We ran r²SCAN on LiAlB14 (space group Imma) and found that its volume is 8 Å3/atom.
We ran r²SCAN+U on Cr2O7V (space group P-1, triclinic) and found that its volume is 13 Å3/atom.
When Li2O2 (space group P-1, triclinic) is calculated with r²SCAN, the volume is 8 Å3/atom. In the lab, Li2O2 (P63/mmc) shows a volume of 8.37 Å³/atom (diffraction).
We ran GGA-PBE on B2CoNi (space group I41md, tetragonal) and found that its volume is 8 Å3/atom.
When Co2TiZr (space group Fm-3m, cubic) is calculated with r²SCAN, the volume is 15 Å3/atom.
We ran HSE06 on Ra2SnO4 (space group I4/mmm) and found that its volume is 17 Å3/atom.
When NaCl-type PSc is calculated with GGA-PBE, the volume is 19 Å3/atom. Measurements on it find a volume of 18.74 Å³/atom (diffraction).
When GaNb6Rh (space group Pm-3, cubic) is calculated with GGA-PBE, the volume is 17 Å3/atom.